Calculated properties

Ga3Nb5 [No. 140]; r2SCAN+rVV10; ΔEf: -0.42 eV/atom [lab value: formation enthalpy -212 kJ/mol (powder, high-temperature direct synthesis calorimetry)]
BeCd4S5 [No. 82]; Boltzmann equation in r2SCAN; anisotropy factor κ_lat(max)/κ_lat(min) at T = 300 K from the BTE with the r2SCAN meta-GGA: 1.23; κ_lat along the lowest-conductivity axis (T = 300 K, BTE, r²SCAN): 5.11 W m⁻¹ K⁻¹; mean fractional phonon linewidth ⟨Γ/ω⟩ at T = 300 K from r²SCAN: 1.2 %; BTE-calculated mean phonon thermal conductivity κph at 300 K using the r²SCAN functional: 5.90 W m⁻¹ K⁻¹
Ti5CsSe8 [No. 12]; DFT-r2SCAN; average volume per atom: 22.6 Å³ per atom
ScYO3 [No. 185], Zr-for-Sc substitution, in the growth that favours it most; r2SCAN with HSE06 band edges; energy of defect formation with the Fermi level at the gap centre: -1.32 eV
HgCdC4N4Se3S [No. 1]; DFT-PBEsol; average volume per atom: 23.0 Å³ per atom
PbFCl-type ZrOS; r2SCAN, harmonic; min ω_opt(Γ) (r2SCAN, < 0 if imaginary): 166 cm-1; maximum Γ-point phonon frequency ω_max (r²SCAN, no non-analytic term correction): 571 cm-1; softest cell-doubling zone-boundary phonon in r2SCAN (imaginary frequencies given as negative): 86 cm-1; largest imaginary phonon frequency (r2SCAN, given as negative, 0 if none): 0 cm-1; highest phonon frequency calculated with r2SCAN: 647 cm-1; phonon DOS centroid (r2SCAN): 315 cm-1
ML tungsten disulfide in contact with molybdenum (111); r2SCAN+rVV10 with HSE06 band edges (remark: this method failed a lab check: a barrier's change between two contacts, against spectra); Schottky barrier Φn: 0.66 eV; Schottky barrier Φp: 1.407 eV
Cu2PbTeO6 [No. 1]; DFT-r2SCAN; average volume per atom: 13.3 Å³ per atom